Experimental results

Researchers measured H13C6N3O4 (P-1, 52 atoms per cell, 100 K, diffraction) and found that its unit-cell volume is 428.4 Å³, or 8.24 Å³ per atom.
When TlF (I4/mmm, Z = 2, diffraction) is measured, the unit-cell volume is 88.56 Å³, or 22.14 Å³ per atom.
When NdSe (Fm-3m, Z = 4, diffraction) is measured, the unit-cell volume is 194 Å³, or 24.25 Å³ per atom.
Researchers measured NaPd3O4 (cubic NaPt3O4 type, Pm-3n, Z = 2, powder, diffraction) and found that its unit-cell volume is 180.2 Å³, or 11.26 Å³ per atom.
When Ba2TaInO6 (Fm-3m, 40 atoms per cell) is measured, the unit-cell volume is 571 Å³, or 14.28 Å³ per atom.
When Hg4Ni (cI10, Im-3m, 10 atoms per cell) is measured, the unit-cell volume is 217.1 Å³, or 21.71 Å³ per atom.
When PaAs (NaCl type, Fm-3m, 8 atoms per cell) is measured, the unit-cell volume is 190.7 Å³, or 23.84 Å³ per atom.
When FeAl2O4 (spinel, Fd-3m, 56 atoms per cell) is measured, the unit-cell volume is 535.2 Å³, or 9.56 Å³ per atom.
Researchers measured LiBi (CuAu (L1_0) type, room-temperature modification, P4/mmm, Z = 1, 2-atom tetragonal cell) and found that its unit-cell volume is 48.28 Å³, or 24.14 Å³ per atom.
Researchers measured NaNbO3 (perovskite, Pm-3m, 5 atoms per cell, cubic perovskite cell) and found that its unit-cell volume is 59.32 Å³, or 11.86 Å³ per atom.
Researchers measured YCrB4 (Pbam, Z = 4, single crystal, 294 K, single-crystal X-ray diffraction) and found that its unit-cell volume is 236.4 Å³, or 9.85 Å³ per atom.
Researchers measured Ca3Al12Rh4 (P63/mmc, 38 atoms per cell, 293 K, diffraction) and found that its unit-cell volume is 644 Å³, or 16.95 Å³ per atom.